Computed values

| crystal | symmetry | case | functional | remark | result | expt. |
|---|---|---|---|---|---|---|
| fcc Al (111)/trigonal SrZn2P2 (0001) interface, fit 4 | - | - | r²SCAN+rVV10 | - | shortest nearest-neighbor distance across the interface 2.57 angstrom; dipole potential step across the interface -0.0746 eV | - |
| P3 Sb1 Si2 Zn2 | C2 | - | SevenNet-0 (machine-learned potential) | without LO-TO splitting | top zone-centre optical mode 393 cm-1 | - |
| α-Al2O3 | R-3c | silicon substituting for aluminum adjacent to carbon substituting for oxygen | r²SCAN | C_O–Si_Al(+5) has rearranged away from the named sites; C_O–Si_Al(+5) may not be converged; the host may rearrange around C_O–Si_Al(+5) | (3+/5+) CTL above the VBM 0.56 eV | - |
| Sc8CO3S3 | R-3m | - | r²SCAN | - | ε′(633 nm) -3.5; imaginary part of the dielectric function at 633 nm 8.8 | - |
| Pt1 Si1 Ti1 | P-62m | - | PBEsol | - | softest optical mode frequency at q = 0 (negative if unstable) 72.43 cm-1 | - |
| Cu3 Ga1 Zr1 | P2_1/m | - | r²SCAN | - | E_f -0.2 eV atom⁻¹ | - |
| Cd1 Na2 Se4 Sn1 | I-4 | - | DD-r²SCANH | - | calculated electronic band gap 3.0 eV | - |
| Ge3 Y1 | Cmcm | at 2 GPa | HISS | - | average volume per atom 20 Å3/atom | - |
| Zn2CrS4 | Ama2 | - | r²SCAN+rVV10 | doubtful: it includes the strain energy of another functional's geometry | E_f -0.6 eV atom⁻¹ | - |
| SrCo2GeN | Cmcm | (112) surface | r²SCAN | - | surface energy per unit area 1.0 J/m2 | - |
| I-42d CdSnP2(101) on I-42d ZnGeAs2(101), fit 3 | - | - | r²SCAN+rVV10 | - | work of separation 1.74 J/m2; distance between the closest film and substrate atoms 2.32 angstrom | - |
| Au2 Ir1 O5 Pt2 | Pmn2_1 | no spin | r²SCAN | - | average volume per atom 13 Å3/atom | - |
| Hf4 S1 Se1 | P-6m2 | - | PET-MAD-S 1.6 (machine-learned potential) | - | C44 90.70 GPa; Voigt-Reuss-Hill Poisson ratio ν_VRH 0.249; polycrystalline longitudinal sound velocity 4.184 km/s; isotropic aggregate VS 2.420 km/s; Debye temperature derived from elastic moduli 294.1 K | - |
| MgMn(SeO4)2 | I-4m2 | - | r²SCAN+U | - | ΔE_hull 98 meV/atom; theoretical density 4.27 g/cm³ | - |
| Y2InSbO7 | Imma | - | r²SCAN | - | high-frequency dielectric constant 4.02; ionic contribution to the dielectric constant 15.4; refractive index (RI) 2.00; n_max − n_min 0.009; R (below Eg) 0.112; electronic polarizability αe 16.9 Å³ per formula unit | - |
| Co2 Ni1 Si1 | Fm-3m | - | r²SCAN | - | theoretical density 8.01 g/cm³ | - |
| H8NC3Cl | P2_1/c | -1.2% uniaxial strain along [010] | r²SCAN | - | cell length a 5.288 angstrom; lattice parameter b 14.79 angstrom; lattice parameter c 7.564 angstrom; theoretical density 1.263 g/cm³; mean NN distance 1.155 angstrom; shortest H nearest-neighbour distance 1.039 angstrom | H8NC3Cl (P21/c): a = 5.255 Å (single crystal, 293 K, single-crystal X-ray diffraction, on the paper's own axes) |
| B1 Ca1 Fr1 O3 | P2_13 | - | r²SCAN | - | E_f -2.7 eV atom⁻¹ | - |
| MnPuF6 | Fm-3m | - | r²SCAN+U | - | average Bader volume of Mn 9.6 Å^3; average Bader volume of Pu 16.9 Å^3; average Bader volume of F 17.3 Å^3 | - |
| Ca1 Cs2 Se2 | C2/c | arsenic substituting for selenium, 1 in 12 | LDA | - | calculated occupied-unoccupied gap 0.112 eV | - |
| Fe3 O3 Se2 Sr2(100) | Pbam | terminated by O over Fe and SrSe, from the bulk band edges | r²SCAN | - | surface electron affinity 2.9 eV | - |
| glassy HfSiO4 | - | titanium substituting for hafnium | HSE06 | this method missed its lab check; a learned potential made the glass; only 3 of 6 sites gave a value; often inside a band | standard deviation of the vertical -1 → -2 trap level above the valence band edge, taken over sites 0.12 eV | - |
| C1 Rh3 Sc1(111) | Pm-3m | terminated by ScRh3 over C | r²SCAN | - | work function 4.9 eV | - |
| As3 Rh6 Sb1 Sr1 | P-6m2 | - | r²SCAN | - | Bader partial charge averaged over Sr sites 1.37 e; Bader partial charge averaged over Rh sites -0.27 e; Bader partial charge averaged over Sb sites 0.65 e; Bader partial charge averaged over As sites -0.13 e | - |
| K2GaScO4 | P2/m | - | LDA | - | E_f -2.6 eV atom⁻¹ | - |
| Ni(OH)2 | P-3m1 | - | r²SCAN+U+rVV10 | has imaginary modes | frequency of the most unstable phonon mode -77 cm-1; ω_max 3801 cm-1; highest long-wavelength LO phonon frequency ωLO 3801 cm-1 | - |
| Cs2 Na1 Se4 Ta1 | Fddd | - | r²SCAN+rVV10 | - | net magnetization 0.0 Bohr magnetons per atom | - |
| Cr1 V4 W4 | I4/mmm | - | r²SCAN | - | orbital-resolved DOS at EF for V 3d (eV⁻¹ per V atom) 0.95; orbital-resolved DOS at EF for W 5d (eV⁻¹ per W atom) 0.42; orbital-resolved DOS at EF for Cr 3d (eV⁻¹ per Cr atom) 0.56 | - |
| As1 In4 P3 | P-43m | - | r²SCAN+rVV10 shifted to the HSE06 gap | - | direct-transition absorption coefficient α(589 nm) 6.0 per μm; photovoltaic efficiency limit of a 0.5 μm film from direct optical transitions 30.9 % | - |
| Cu1 Gd1 O4 Y1 | Cmcm | - | HSE06 | doubtful: it includes the strain energy of another functional's geometry | E_f -2.7 eV atom⁻¹ | - |
| Rb2CmBr6 | P-3m1 | - | HSE06 | - | calculated bandgap Eg for a single spin orientation 5.30 eV | - |
| SrNi4Ga8 | I4/mmm | - | r²SCAN | - | σ_abs/V for a small spherical nanoparticle in water at λ = 400–700 nm 13 μm²/μm³; σ_abs/V for a small spherical nanoparticle in water at λ = 700–1350 nm 4.8 μm²/μm³ | - |